## AuNi₆W (P4/mmm, No. 123)
r2SCAN results
magnetic moment per atom: 0.00 μB/atom

## CdCr₂O₆V (R3, No. 146), +3% uniaxial strain along [11-20], other dimensions held
r2SCAN results
magnetic moment per atom: 0.70 μB/atom

## LiNi₄O₁₂Tl₄ (P1, No. 1)
r²SCAN+U results
magnetic moment per atom: 0.24 μB/atom

## ordered Mg₀.₅Cd₀.₅Te₀.₅Se₀.₅ (R3m, No. 160)
r²SCAN+rVV10 results
magnetic moment per atom: 0.00 μB/atom

## spinel CdFe2O4 (Fd-3m)
revTPSS results
remark: in its own antiferromagnetic order
magnetic moment per atom: 0.00 μB/atom

## NPdTi₂ (R3m, No. 160)
r2SCAN results
magnetic moment per atom: 0.05 μB/atom

## ilmenite-type nickel titanate
mBJ results
magnetic moment per atom: 0.40 μB/atom
experiment: saturation moment per atom = 0.446 μB (in a saturating field, 1.5 K, pulsed-field magnetisation)

## CrPt₂W (Cmmm, No. 65)
rSCAN results
remark: not the ground state
magnetic moment per atom: 0.67 μB/atom

## F₈Na₂NpPb (Pmmm, No. 47)
r2SCAN results
magnetic moment per atom: 0.25 μB/atom

## CrMo₂N (P6₃/mmc, No. 194)
r2SCAN results
magnetic moment per atom: 0.66 μB/atom

## As₃Au₅CaNi (Pmn2₁, No. 31)
r2SCAN results
magnetic moment per atom: 0.00 μB/atom

## LaMn₄O₁₂Sr₃ (Pmm2, No. 25)
r²SCAN+U results
magnetic moment per atom: 0.00 μB/atom

## A-type gadolinium oxide
r2SCAN results
magnetic moment per atom: 0.00 μB/atom

## Ag₂CdGeO₄ (P2/c, No. 13)
r2SCAN results
magnetic moment per atom: 0.00 μB/atom

## elpasolite CrF₆NaRb₂(110), 8.9 Å film
PBEsol results
magnetic moment per atom: 0.30 μB/atom

## UNp2O6 (Immm)
r2SCAN results
magnetic moment per atom: 0.00 μB/atom

## N₂O₃VZr₄ (R3̄m, No. 166)
MS-B86bl results
magnetic moment per atom: 0.23 μB/atom

## MnSiTe₃ (R3̄, No. 148)
r²SCAN+rVV10 results
magnetic moment per atom: 0.80 μB/atom

## C₂CoMnY (I4̄m2, No. 119)
r2SCAN results
magnetic moment per atom: 0.00 μB/atom

## PaP2S6 (P42/m)
r²SCAN+rVV10 results
magnetic moment per atom: 0.11 μB/atom

## Sr3V2MoO9 (P4/mmm)
r2SCAN results
magnetic moment per atom: 0.00 μB/atom

## ordered Sr₁.₅Ca₀.₅MnTiO₆ (Cmm2, No. 35)
r²SCAN+U results
magnetic moment per atom: 0.15 μB/atom

## Hf2TeBr2 (P63/mmc)
r2SCAN results
magnetic moment per atom: 0.00 μB/atom

## Cr₂N₄Zr (Pbcn, No. 60)
r2SCAN results
magnetic moment per atom: 0.00 μB/atom